Calculated properties

r2SCAN run on tetragonal Cr2Ba2CsH11 [No. 139] finished: 5p orbital population per Cs atom (occupied states) = 6.0, Cs 5p-band center vs. VBM (occupied states) = -7.36 eV, 5p orbital population per Ba atom (occupied states) = 6.0, Ba 5p-band center vs. VBM (occupied states) = -11.57 eV, 3d orbital population per Cr atom (occupied states) = 4.8, Cr 3d-band center vs. VBM (occupied states) = -0.76 eV
PBE run on diaspore (AlO(OH)) [Pnma] finished: mean atomic volume = 7.6 A^3/atom [observed: volume = 7.37 Å³/atom (diffraction)]
r2SCAN run on Cu5AuGe2 [I4/mmm] finished: D(E_F) with spin-orbit interaction = 0.31 per eV per atom
PET-OMat-S (machine-learned potential) run on tetragonal V2ZrN3 [No. 129] finished: frequency of the lowest Γ-point optical mode (negative values denote imaginary frequencies) = -67.21 cm-1
LDA run on rhombohedral ScMg2N [No. 166] finished: incompressibility = 68 GPa
HSE06 run on SrNiSi [P4/nmm], -0.5% biaxial strain in the (001) plane finished: frequency of the lowest Γ-point optical mode (negative values denote imaginary frequencies) = 78.76 cm-1
r2SCAN run on orthorhombic Al2GaPdLa [No. 44] finished: abs. cross section per particle volume (small sphere in water, 400–700 nm) = 17 μm²/μm³, abs. cross section per particle volume (small sphere in water, 700–1350 nm) = 5.2 μm²/μm³
r2SCAN+U+rVV10 run on Hg3VS2F6 [C2/m], at 300 K finished: cubic anharmonic force as a percentage of the harmonic force at classical thermal displacements = 19, percent 4-phonon contribution to τ⁻¹ of heat-carrying phonons = 24, Wigner coherence term as a percentage of total κ_L = 17
PBEsol+DMFT run on tetragonal FeRh5 [No. 123], 5 GPa (remark: not the ground state) finished: maximum PM-phase persistent d-shell moment = 1.849 μ_B, maximum equal-time d-shell moment = 2.461 μ_B, ratio of the quasiparticle effective mass to the band mass = 2.195
r2SCAN run on CaBiRh2O6 [R3] finished: magnetization M = 0.07 Bohr magnetons per atom
r2SCAN run on monoclinic RuCa2O4(010) slab [No. 14] finished: electron work function = 4.06 eV
r2SCAN run on Ba2PtAg [Amm2] finished: interband ε_2 at 0.5 eV = 12, interband ε_2 at 0.75 eV = 7.5, interband ε_2 at 1 eV = 8.4, interband ε_2 at 1.25 eV = 9.2, interband ε_2 at 1.5 eV = 16, interband ε_2 at 2 eV = 11
LDA run on orthorhombic GaAl3C2O2 [No. 42], +1.6% [010] uniaxial strain finished: mean atomic volume = 11.2 A^3/atom
r2SCAN run on orthorhombic PtPdRh [No. 59] finished: principal EFG component V_zz at the Rh site = -1.53 ×10²¹ V/m², η of the EFG at Rh = 0.61, principal EFG component V_zz at the Pd site = 0.80 ×10²¹ V/m², η of the EFG at Pd = 0.82, magnitude of C_Q(Pd) = 12.8 MHz, frequency of the uppermost Pd NQR line = 3.50 MHz
r2SCAN+rVV10 run on tetragonal GeNbTe [No. 129] finished: average Ge Bader charge = -0.44 e, average Nb Bader charge = 1.13 e, average Te Bader charge = -0.69 e
r2SCAN run on monoclinic NbHf5C5 [No. 12] finished: abs. cross section per particle volume (small sphere in water, 400–700 nm) = 15 μm²/μm³, abs. cross section per particle volume (small sphere in water, 700–1350 nm) = 6.5 μm²/μm³
r2SCAN run on tetragonal Ga2CoZr [No. 107] finished: mean atomic volume = 15.1 A^3/atom
r2SCAN run on cubic Laves phase Cr2Nb(100) slab, Nb-terminated, with 2 Cr beneath finished: electron work function = 3.90 eV
r2SCAN with HSE06 band edges run on ScAl3N4 [Cm], C on N's site, site 2a at 0.3 0 0.29, in the growth that favours it most finished: defect formation energy E^f for a mid-gap Fermi level = 1.05 eV
r2SCAN run on Ca2Pd3In [R-3m], (10-11) surface, ending in Ca over Pd2In finished: electron work function = 2.17 eV
anisotropic Eliashberg theory in r2SCAN run on tetragonal InLa2H [No. 129], spin-orbit: if heavy (remark: relaxed again to a volume 9% larger than its try's) finished: anisotropic Eliashberg Tc with the r2SCAN functional (incl. SOC correction, if any) = 0.0 K
PET-OMAD-S+D3(BJ) (machine-learned potential) run on InSbS3 [C2/m] finished: frequency of the lowest Γ-point optical mode (negative values denote imaginary frequencies) = 24.39 cm-1
r2SCAN+rVV10 run on monoclinic NbKPSe5 [No. 12] finished: energy above the ground-state hull = 18 meV/atom, cohesive energy = 3.85 eV per atom, mass per unit volume = 4.17 g/cm^3
HSE06 run on trigonal LaSiBO5 [No. 144] finished: theoretical E_g^dir = 7.18 eV, bandgap calculated with spin–orbit coupling (SOC) = 7.18 eV
PBEsol run on FeIrNiAl [Pmmm] finished: mean atomic volume = 12.4 A^3/atom
PBEsol run on trigonal Nb2C [No. 164] (remark: doubtful) finished: Fermi-surface average of v_F = 2.751 10⁵ m/s
r2SCAN run on Gd2LuSbO7 [Imma] finished: modulus of the Gd atomic spin moment with SO coupling = 6.83 μ_B
PBEsol run on hexagonal PdYAs [No. 187] finished: E_form = -1.19 eV per atom
r2SCAN with HSE06 band edges run on Ca2Ge7O16 [P-4b2], Ca vacancy, in the growth that favours it most (remark: further charges may be stable) finished: E_f(q = -2, E_F = E_VBM) = 8.46 eV
r2SCAN+U run on PbMnO3 [C2/c] finished: NN Mn–O separation = 1.88 Å, NN Pb–O separation = 2.53 Å
r2SCAN+rVV10 with HSE06 band edges run on cubic ordered In0.75Al0.25Sb [No. 215], indium vacancy defect (Vac_In) (remark: further charges may be stable) finished: ε(2-/3-) − E_v = 0.39 eV, E_c − ε(2-/3-) = 0.45 eV
rVV10 run on orthorhombic C2Cl4N3P [No. 63], biaxial ε_∥ = -1.5%, (010) plane finished: mean atomic volume = 18.6 A^3/atom